Formula; Symmetry; System; Theory; Formation energy [eV per atom]; expt.
Li3Sc2CuGa2; I-42d; -; r2SCAN; -0.35; -
TaMo; Pm-3m; -; AM05; -0.19; -
(SBrF2)(AsF6); P21; -; r2SCAN+D4; -1.88; -
TaVC2; P-3m1; -; PBEsol; -0.25; -
Rb3BP2; C2/c; -; r2SCAN+rVV10; -0.54; -
LiCrVTe3; R-3; -; r2SCAN+rVV10; -0.70; -
HfTaNb2N4; P-6m2; -; PET-MAD-S 1.6 (machine-learned potential); -1.48; -
LiLaSn; F-43m; -; PBE; -0.54; -
ordered Mg0.5Zn0.5O; P3m1; -; r2SCAN; -2.30; -
Cd6MgSeTe6; Cm; -; r2SCAN; -0.66; -
HfNi6Si; P4/mmm; -; r2SCAN; -0.45; -
LuB6; Pm-3m; -; r2SCAN; -0.34; -
Na4SnSe4; P-421c; -; r2SCAN+rVV10; -1.08; -
HfPd; Pm-3m; -; r2SCAN; -0.60; HfPd (Cmcm): formation enthalpy -134.8 kJ/mol, or -0.6986 eV/atom (high-temperature mixing calorimetry at 1400 K)
BOF; I4mm; -; r2SCAN0; -2.77; B3O3F3 (phase not stated): formation enthalpy -2454 kJ/mol, or -2.826 eV/atom (298.15 K, solution calorimetry)
ZrSi3C2Ge2; Cm; -; MACE-MPA-0 (machine-learned potential); 0.03; -
simple cubic Bi; -; spin-restricted; r2SCAN+rVV10; 0.05; -
MgTe; Pm-3m; -; HSE06; -0.41; MgTe (phase not stated): formation enthalpy -209.3 kJ/mol (298.15 K)
Na2SnO3; C2/m; -; r2SCAN+rVV10; -1.98; Na2SnO3 (phase not stated): formation enthalpy -276 kcal/mol (298 K)
WMoSe3Te; C2/m; sheet, 1 layer; PBE+D3(BJ); -0.38; -
ordered In0.5Ga0.5N; P-4m2; -; LDA; -0.45; -
BaCuH3; I4/mcm; -; r2SCAN; -0.37; -
GeBrCl; P3m1; -; r2SCAN+D4; -0.70; -
Sn3As4; R-3m; -; r2SCAN+rVV10; -0.03; -
Li3P; Fm-3m; -; r2SCAN; -0.76; -
Sb2O3; Iba2; -; r2SCAN+rVV10; -1.43; Sb4O6 (senarmontite, Fd-3m): formation enthalpy -344.3 kcal/mol (298 K)
GeSiON2; Cm; -; r2SCAN; -1.24; -
PbZrS3; Pnma; -; PBEsol; -1.17; -
CsBiSb; C2/m; -; r2SCAN+rVV10; -0.36; -
Li2PtZn; F-43m; -; PBEsol; -0.51; -
NaVWO6; Cm; -; PBEsol; -2.26; -
rock-salt MgS; Fm-3m; -; r2SCAN+rVV10; -1.70; formation enthalpy -1.793 eV/atom (298.15 K)